In experiments on PRe2 (Pnma), the volume is 13.62 Å³/atom (diffraction). Calculations on PRe2 (Pnma) with r2SCAN yield an average volume per atom of 14 A^3/atom.
Calculations on Fe2Ti3Zn (P4/mmm) (at 7.5 GPa) with r2SCAN yield an average volume per atom of 13 A^3/atom.
With r2SCAN, we obtain for Al3Co2Pd3Zn (I4mm) an average volume per atom of 13 A^3/atom.
With r2SCAN+rVV10, we obtain for C10H14Cl6Ga2S2 (C2/c) an average volume per atom of 14 A^3/atom.